| Compound | Space group | Case | Method | Result | measured |
|---|---|---|---|---|---|
| HfTaC2 | P4/mmm, #123 | - | r²SCAN | density of states within about 0.2 eV of the Fermi energy 0.253 states/eV per atom; average electron speed at the Fermi level 8.451 10⁵ m/s; G_VRH 220.6 GPa; E_Hill 528.2 GPa; elastic modulus C11 570.2 GPa; elastic modulus C12 173.6 GPa | HfTaC2 (alloy, Fm-3m): Young's modulus 559.3 GPa |
| NiRu | Pmm2 | on the lattice of NiFe | PBE | density of states within about 0.2 eV of the Fermi energy 1.125 states/eV per atom | - |